| Compound | Symmetry | Case | Functional | Remark | Result | experiment |
|---|---|---|---|---|---|---|
| SnTe3 | P4/mmm | - | r2SCAN | - | atomic volume 32.4 Å^3/atom | - |
| ZnNi₃La₂Ge₄ | P-4m2 | - | r2SCAN | - | reflectance at 450 nm 43 %; reflectance at 550 nm 44 %; reflectance at 633 nm 44 %; reflectance at 650 nm 44 % | - |
| Bi₂Hf₃Sb | Cmcm | - | HSE06 with spin-orbit coupling | - | SOC-induced band gap narrowing (HSE06) 0.00 eV; HSE06 band gap without SOC 0.00 eV | - |
| C₁₇H₁₅BrO | C2 | - | HSE06 | - | calculated band gap 4.81 eV | - |
| K₂HSBr | P2₁/m | - | PBEsol | - | polycrystalline shear wave velocity 1.652 km/s; ΘD (elastic) 182.5 K | - |
| V₂P₂O₇ | C2/m | - | r²SCAN+U | - | avg. spin mag. moment per V (own + induced) 3 Bohr magnetons | - |
| monolayer ZrS3 on W(110) | - | - | r²SCAN+rVV10 | the sheet didn't stay whole | work per unit area to rigidly separate the interface 4.284 J m-2; interfacial spacing 1.894 angstrom; WF of the contact 4.996 eV; vacuum level change (sheet-covered minus bare surface) -0.276 eV | - |
| MgO | Fm-3m | - | r2SCAN | - | specific heat (300 K) 0.932 J g⁻¹ K⁻¹ | - |
| GaRhMg₄ | C2/c | - | r2SCAN | - | Rh 4d PDOS at EF (states/eV/Rh atom) 0.48; Ga 4s PDOS at EF (states/eV/Ga atom) 0.048; Ga 4p PDOS at EF (states/eV/Ga atom) 0.73 | - |
| BiYCa₂O₆ | R3 | electrons | HSE06+SOC | - | thermoelectric power at 900 K and a carrier density of 1e+18 cm⁻³ -679 μV K⁻¹; thermoelectric power at 900 K and a carrier density of 1e+19 cm⁻³ -482 μV K⁻¹; thermoelectric power at 900 K and a carrier density of 1e+20 cm⁻³ -295 μV K⁻¹; thermoelectric power at 900 K and a carrier density of 1e+21 cm⁻³ -142 μV K⁻¹ | - |
| Ga₂In₅As₇ | P1 | neutral gallium antisite on the indium site (site 5 of 5), 28-atom supercell, elemental reference states | SCAN | doubtful: it includes the strain energy of another functional's geometry | E_f -0.01 eV | - |
| PdScGe | P-62m | - | PBEsol | - | atomic volume 16.7 Å^3/atom | - |
| Al₃AgAs₂Te₂ | P-4m2 | nickel incorporated on the aluminum sublattice, 1d (0, 0, 0.5), growth limit minimizing the defect's ΔHf | r²SCAN+rVV10 with HSE06 band edges | further charges may be stable | formation energy at the VBM for charge state -1 1.77 eV; formation energy at the VBM for charge state -2 2.92 eV; formation energy at the VBM for charge state -3 4.94 eV | - |
| AlPd₄La₂Si₃ | P-4m2 | - | r2SCAN | - | principal component of the electric field gradient at the lanthanum site 5.38 ×10²¹ V/m²; EFG asymmetry parameter η at the La site 0.50; size of the La NMR quadrupolar coupling CQ 26.8 MHz; highest ν_NQR(La) 5.59 MHz; principal component of the electric field gradient at the aluminum site -1.63 ×10²¹ V/m²; EFG asymmetry parameter η at the Al site 0.00 | - |
| N2H9InP2O8 | Fdd2 | electrons | HSE06+SOC | - | thermoelectric power at 900 K and a carrier density of 1e+18 cm⁻³ -537 μV K⁻¹; thermoelectric power at 900 K and a carrier density of 1e+19 cm⁻³ -340 μV K⁻¹; thermoelectric power at 900 K and a carrier density of 1e+20 cm⁻³ -158 μV K⁻¹ | - |
| BaSbO2Cl | Cmcm | Fe on Sb's site, in the growth that favours it most | r²SCAN with HSE06 band edges | - | formation energy at the VBM for charge state +1 0.37 eV; formation energy at the VBM for charge state 0 0.74 eV; formation energy at the VBM for charge state -1 2.94 eV | - |
| K2CdUS4 | P2/m | - | r²SCAN+rVV10 | - | electron effective mass mn* (density of states) 3.4 mₑ; effective density of states for electrons at T = 300 K 1.6e+20 cm⁻³; ΔE to next CB (same spin) 0.11 eV; ΔE from CBM to opposite-spin CBM 0.81 eV; mh* 2.1 mₑ; mh* (DOS) 4.1 mₑ | - |
| tetragonal AgIn₅Se₈(001) contacted by tetragonal Pt₂Si(100) | - | - | r²SCAN+rVV10 with HSE06 band edges | this method failed a lab check: a barrier's change between two metals on one substrate | n-type barrier height 0.00 eV; p-type barrier height 1.19 eV | - |
| U₂CrLi₃S₆ | P-1 | - | r2SCAN | - | net magnetization 0.75 μB/atom | - |
| UCsP₃O₁₁ | P2₁/c | - | r2SCAN | - | mean Bader basin volume V_Bader of Cs 37.1 Å³; mean Bader basin volume V_Bader of U 14.4 Å³; mean Bader basin volume V_Bader of P 2.9 Å³; mean Bader basin volume V_Bader of O 16.8 Å³ | - |
| M-fergusonite samarium niobate | - | - | r2SCAN | - | atomic volume 12.9 Å^3/atom | - |
| bütschliite K₂CaC₂O₆ | - | - | r²SCAN0 | - | unit-cell edge length a 5.352 angstrom; lattice parameter c 18.009 angstrom | a = 5.387, c = 18.16 Å (diffraction) |
| InLaTeO₆ | P-31c | temp. 300 K | r2SCAN | - | cubic anharmonic force as a percentage of the harmonic force at classical thermal displacements 14; four-phonon percentage of the total scattering rate of heat-carrying phonons 4; tunnelling contribution as a percentage of thermal conductivity 5 | - |
| Yb₃SbIBr₂ | P4/mmm | - | r²SCAN+rVV10 | - | size of the I NMR quadrupolar coupling CQ 259 MHz; highest ν_NQR(I) 77.8 MHz; principal component of the electric field gradient at the bromine site -12.7 ×10²¹ V/m²; EFG asymmetry parameter η at the Br site 0.09; size of the Br NMR quadrupolar coupling CQ 94.7 MHz; highest ν_NQR(Br) 47.4 MHz | - |
| CsKZn2As2 | P-3m1 | - | r2SCAN | - | elastic stiffness coefficient c13 9.33 GPa; elastic stiffness coefficient c33 50.27 GPa; elastic stiffness coefficient c44 15.73 GPa; isotropic Poisson ratio (VRH) 0.215; polycrystalline P-wave velocity 3.937 km/s; polycrystalline shear wave velocity 2.373 km/s | - |
| InCo₄CuSe₈ | F-43m | temp. 600 K | r2SCAN | - | 50% quantile of the κL-weighted phonon frequency distribution 45 1/cm; 90% quantile of the κL-weighted phonon frequency distribution 110 1/cm | - |
| ordered GeS₀.₃₇₅Se₀.₅Te₀.₁₂₅ | Pm | neutral missing sulfur atom (site 2 of 3), 32-atom simulation cell | HSE06 | - | calculated largest eigenvalue gap in the neighborhood of the Fermi level 0.980 eV; calculated gap between the highest occupied and lowest unoccupied levels 0.980 eV | - |
| TaNiBiO₆ | P4₂nm | temp. 600 K | r²SCAN+U | - | κph ∥ a 4.1 W/(m K); lattice thermal conductivity κl in the b direction 4.1 W/(m K); κph ∥ c 3.7 W/(m K) | - |
| ZnPd₂CaSr | Imm2 | - | r2SCAN | - | Im ε_inter at ħω = 3 eV 6.2; Im ε_inter at ħω = 5 eV 4.1 | - |
| Pd₂PuGeSi | I4mm | - | r2SCAN | - | density of states at the Fermi level with spin-orbit coupling 0.85 per eV per atom | - |
| Rh₃Pa₃Sb₄ | I-43d | missing rhodium atom | HSE06 | further charges may be stable | (+/0) level relative to the valence band maximum 0.36 eV; (+/0) level's depth below the conduction band minimum 0.55 eV; (0/-) level relative to the valence band maximum 0.40 eV; (0/-) level's depth below the conduction band minimum 0.51 eV | - |
| Ca2Pd4Ge3Si | C222 | Hf substituting for Ca, 1 in 6 | BEEF-vdW | doubtful: it includes the strain energy of another functional's geometry | substitution energy 1.53 eV | - |